Calculated properties

In the lab, NbC2H6SeCl5 (Cmc21) shows a volume of 17.16 Å³/atom (120 K, diffraction). We ran r2SCAN+rVV10 on NbC2H6SeCl5 (space group Cmc2_1, no. 36) and found that its cell volume per atom is 16.9 Å³/atom. We ran r2SCAN on Co2NbTe6 (space group P63/mmc) and found that its cell volume per atom is 24.9 Å³/atom. When AgCuP2O6 (space group C2/c, no. 15) is calculated with r2SCAN, the cell volume per atom is 13.0 Å³/atom. We ran r2SCAN on Na2SrPaF8 (space group I-4m2) and found that its cell volume per atom is 14.6 Å³/atom. When CsVSSe2 (space group P-1) is calculated with LDA, the cell volume per atom is 26.7 Å³/atom. When K2TlNbO4 (space group Fmm2) is calculated with r2SCAN, the cell volume per atom is 21.5 Å³/atom. Measurements on Ag2F5 (P-1) find a volume of 13.96 Å³/atom (diffraction). We ran r2SCAN on Ag2F5 (space group C2/c, no. 15) and found that its cell volume per atom is 14.4 Å³/atom. We ran MACE-MPA-0 (machine-learned potential) on YZrInGa (space group F-43m, no. 216) and found that its cell volume per atom is 23.0 Å³/atom. When a random mixed crystal of MgSe0.756Te0.244 (space group F-43m, no. 216) is calculated with r2SCAN+rVV10, the cell volume per atom is 27.7 Å³/atom. When Cr(NH3)2F3 (space group C2/m, no. 12) is calculated with r2SCAN+U+rVV10, the cell volume per atom is 8.1 Å³/atom. We ran r2SCAN on Sn5S2SeTe2 (space group R-3m) and found that its cell volume per atom is 28.0 Å³/atom. We ran r2SCAN on Zr3C2O (space group C2/m, no. 12) and found that its cell volume per atom is 12.8 Å³/atom. We ran HSE06 on Mg2ZnHg4Te7 (space group R3m, no. 160) and found that its cell volume per atom is 34.0 Å³/atom. When MoPd6Cu (space group P4/mmm, no. 123) is calculated with r2SCAN, the cell volume per atom is 14.5 Å³/atom. When GdOs2Al2B (space group P4/mmm) is calculated with r2SCAN, the cell volume per atom is 16.1 Å³/atom. Measurements on WS2 (R3m) at ambient pressure find a volume of 17.74 Å³/atom (diffraction). When 3R-tungsten(IV) sulfide (space group R3m, no. 160) (external pressure of 1.5 GPa) is calculated with LDA, the cell volume per atom is 16.6 Å³/atom.